Computed values

LDA predicts that AgMnInTe₃ (P1) has a largest local magnetic moment (spin contribution) of 3.869 μ_B.
PBEsol gives GdOCl (P4/nmm) a largest local magnetic moment (spin contribution) of 6.780 μ_B.
HSE06 predicts that Bi_Zn in ZnBF₅ (C2/c) (1 out of 4) (remark: doubtful: two programs disagree under PBEsol) has a largest local magnetic moment (spin contribution) of 0.231 μ_B.
SOGGA predicts that Ru₆CoNi₃ (P4mm) (under biaxial strain of -1.2% in the (001) plane) (remark: doubtful) has a largest local magnetic moment (spin contribution) of 0.755 μ_B.
MS2 predicts that MnTiCl6 (R-3) (+3.38% shear strain between [11-20] and [0001]) has a largest local magnetic moment (spin contribution) of 4.373 μ_B.
rVV10 gives Te_I (site 2 of 4) in MoI₃ (Pmmn) (1 out of 24) (remark: doubtful: this method may have relaxed the cell to another structure than the given one) a largest local magnetic moment (spin contribution) of 1.836 μ_B.
r2SCAN predicts that HgMn3SeTe3 (P3m1) (on the lattice of HgZn3SeTe3) has a largest local magnetic moment (spin contribution) of 4.542 μ_B.
BEEF-vdW predicts that BaGd₂NiO₅ (Immm) has a largest local magnetic moment (spin contribution) of 6.761 μ_B.
HISS predicts that Re₂SSeTe₂ (R3m) has a largest local magnetic moment (spin contribution) of 1.053 μ_B.
TM predicts that CaCrCoC₂ (I-4m2) (magnetic configuration: parallel) (remark: doubtful) has a largest local magnetic moment (spin contribution) of 0.790 μ_B.
PBEsol gives BiCrF₆ (R-3) a largest local magnetic moment (spin contribution) of 2.496 μ_B.
r2SCAN gives TlCdCrBr₆ (P312) a largest local magnetic moment (spin contribution) of 2.816 μ_B.
r²SCAN+rVV10 predicts that Ca2CrNbO6 (P21/c) (remark: not the ground state) has a largest local magnetic moment (spin contribution) of 2.507 μ_B.
HSE06 predicts that SrCrO₂ (P4/mmm) (under biaxial strain of +1% in the (100) plane) has a largest local magnetic moment (spin contribution) of 3.440 μ_B, a ΔE vs. the undeformed cell of 1.891 meV atom⁻¹ and an average of the two in-plane principal stresses (tension taken as positive) of 2.361 GPa.
HSEsol gives BiNi₂GaO₆ (R3) (under biaxial strain of -2.4% in the (11-20) plane) (remark: doubtful: the cell isn't fully relaxed) a largest local magnetic moment (spin contribution) of 1.661 μ_B, a ΔE vs. the undeformed cell of 10.62 meV atom⁻¹ and an average of the two in-plane principal stresses (tension taken as positive) of -7.207 GPa.
HSE06 predicts that RbCrVCl₆ (P312) has a largest local magnetic moment (spin contribution) of 2.920 μ_B.
HSE06 gives VPt₂SSe₅ (P3m1) (ferromagnetic) (remark: doubtful: the run may have ended in a false, metastable or unconverged electronic or spin state) a largest local magnetic moment (spin contribution) of 1.499 μ_B.
N12 gives CrHfF₆ (I4/mmm) (at 6 GPa) a largest local magnetic moment (spin contribution) of 3.658 μ_B.
rVV10 gives C₄H₁₆Cl₄FeN₂ (P2₁/c) (at 1.5 GPa) a largest local magnetic moment (spin contribution) of 3.346 μ_B.
sX-LDA gives Cs₂NpI₆ (Fm-3m) a largest local magnetic moment (spin contribution) of 3.610 μ_B.
SCAN0 gives BeMn₂Se₂Te (P3m1) (remark: not the ground state) a largest local magnetic moment (spin contribution) of 4.580 μ_B.
PBEsol+U predicts that VGaF₃ (Pm-3m) ((001)-plane biaxial strain: +2%, cell clamped out of plane) has a largest local magnetic moment (spin contribution) of 2.749 μ_B.
PBEsol+SOC predicts that NiC4N6 (P42/mnm) has a largest local magnetic moment (spin contribution) of 1.541 μ_B and a maximum on-site orbital magnetic moment (absolute value) of 0.135 μ_B. When NiC4N6 (Pnnm) is measured, the ordered moment is 2.21 μB (for Ni, neutron powder diffraction).
SOGGA11 predicts that MnZnF₄ (C2/c) has a largest local magnetic moment (spin contribution) of 4.662 μ_B.
Hartree-Fock predicts that Rb4K8Tl4SeCl15 (Cm) has a largest local magnetic moment (spin contribution) of 0.694 μ_B.
DD-RSH-CAM gives V_Sr⁰ in Sr₂HfPtO₆ (C2/m) (supercell size: 30 atoms) a largest local magnetic moment (spin contribution) of 0.275 μ_B.
TASK gives CoGa₂Se₄ (I-42m) (under biaxial strain of +0.75% in the (001) plane) a largest local magnetic moment (spin contribution) of 2.493 μ_B.
HSE06 gives MnHfBr₆ (R-3) a largest local magnetic moment (spin contribution) of 4.676 μ_B.
SCAN gives CdCoF₅ (Immm) (ferromagnetic) a largest local magnetic moment (spin contribution) of 3.254 μ_B.
HSE06 predicts that CoO (F-43m) (spins parallel) has a largest local magnetic moment (spin contribution) of 2.432 μ_B. Measurements on CoO (NaCl type, Fm-3m) find an ordered moment of 3.8 μB (for Co, extrapolated to 0 K).
N12 gives MgV₂O₄ (I4₁/amd) (at 2.5 GPa) a largest local magnetic moment (spin contribution) of 1.519 μ_B. Experimentally, MgV2O4 (I41/amd) at ambient pressure has an ordered moment of 0.7 μB (for V, neutron diffraction).
r²SCAN-L gives HfCrRuAl (F-43m) a largest local magnetic moment (spin contribution) of 3.008 μ_B.